DFT results

According to r²SCAN, WNb2CN2 (P-6m2, hexagonal) has a lowest zone-centre optic mode frequency (negative when imaginary) of 131.6 cm⁻¹.
At the GGA-PBE level, Pb2WO5 (Pnma, orthorhombic) shows a mh* (harmonic average over directions) of 2.337 m0.
At the r2SCAN+rVV10 level, AgTa3S6 (P-62m, hexagonal) shows a volume of 20.2 A^3/atom.
At the r2SCAN+U level, LiSrFeF6 (P-31c) shows a density of 3.62 g/cm^3.
At the r2SCAN+rVV10 level, Ti2N2IBr (P2/c) shows a density of 4.61 g/cm^3, a ΔE vs. competing phases of -3 meV/atom and a crystal binding energy relative to isolated atoms of 5.24 eV atom⁻¹.
At the r²SCAN level, Ba2CuUO6 (I4/m, tetragonal) shows a ΔEf of -2.83 eV atom⁻¹.
According to r2SCAN+rVV10, PbGe5Te6 (P3m1, trigonal) has a ΔEf of -0.09 eV atom⁻¹.
According to HSE, GaAl3O6 (R3, rhombohedral) has a calculated minimum vertical gap between the valence and conduction bands of 6.96 eV, a density of 4.68 g/cm^3 and a ΔE vs. competing phases of 13 meV/atom. Measurements on GaAl3O6 (alloy, R-3c) find a band gap of 7.88 eV (film, XPS energy-loss onset).
At the PBEsol+DMFT at 600 K with a fixed double counting level, Ti6Mn7H3 (R32) (double counting: fixed, kelvin: 600) shows a DMFT magnetic-ion character of the band-edge states (lesser of the two edge values, 0 if there is no gap or a broad band defines it) of 0.0 %.
At the r²SCAN level, CaNiAsH2 (P-6m2) shows an intrinsic resistivity at 300 K of 18.4 μΩ·cm.
According to GGA-PBEsol, Ba2Sr2HfZr3O12 (P4mm, tetragonal) has a ΔEf of -3.41 eV atom⁻¹.
According to r2SCAN+rVV10, BaTh2P3 (P-3m1, trigonal) has a density of 6.87 g/cm^3, a ΔE vs. competing phases of 5 meV/atom, a crystal binding energy relative to isolated atoms of 5.89 eV atom⁻¹ and a N(EF) of 0.30 per eV per atom.
At the r²SCAN level, monoclinic ZrO2 shows an ε_elec from r2SCAN of 4.88. In experiments on ZrO2 (phase not stated), the electronic permittivity is 4.8 (refractive index squared).
At the GGA-PBEsol level, RuMo (P-3m1, trigonal) shows a ΔEf of 0.12 eV atom⁻¹.
At the r²SCAN level, Th2AlH4 (I4/mcm, tetragonal) shows a volume of 13.6 A^3/atom.
According to PBE+D3(BJ), TiSnPtSe6 (Cm, monoclinic) has a ΔEf of -0.59 eV atom⁻¹.
At the r2SCAN with independent particles and HSE06's gap, at 589 nm level, Rb2TeI4Cl2 (I4/mmm, tetragonal) (gap: HSE06, wavelength: 589, thickness: 500) shows a refractive index at 589 nm (for photon energies below the direct gap) of 2.72 and an optical birefringence at λ = 589 nm (provided ħω is below the direct bandgap) of 0.843.
At the r²SCAN level, Be4PdO5 (P4_2/mmc, tetragonal) shows a volume of 7.9 A^3/atom.
At the r²SCAN level, LuPdSn (P-62m) shows a density of 10.65 g/cm^3, a ΔE vs. competing phases of -99 meV/atom, a crystal binding energy relative to isolated atoms of 4.82 eV atom⁻¹ and a N(EF) of 0.36 per eV per atom.
At the the Bethe-Salpeter equation (on r2SCAN's bands, from G0W0's gap) level, Hf2TiGeO8 (I-4, tetragonal) (gap: G0W0) shows a calculated first bright exciton energy (based on the G0W0 gap) of 4.78 eV.
According to HSE, Na2ZrSe3 (C2/m, monoclinic) has a calculated minimum vertical gap between the valence and conduction bands of 2.31 eV and a density of 4.31 g/cm^3.
At the r2SCAN+U level, Cr2SiO6 (P42/mnm) shows a volume of 8.9 A^3/atom.
At the PET-OMAD-S (machine-learned potential) level, B2 IrAl (Pm-3m) shows a GH of 113.7 GPa, a Hill-averaged Young's modulus of 292.3 GPa, a stiffness matrix element C11 of 349.7 GPa, a stiffness matrix element C12 of 165.8 GPa, a stiffness matrix element C44 of 131.0 GPa and a highest Gamma-point phonon wavenumber of the calculated cell of 331.0 cm⁻¹.
According to SevenNet-l3i5 (machine-learned potential), TiNbGa2 (Pmmm, orthorhombic) (-0.75% biaxial strain in the (001) plane) has a lowest zone-centre optic mode frequency (negative when imaginary) of 64.78 cm⁻¹.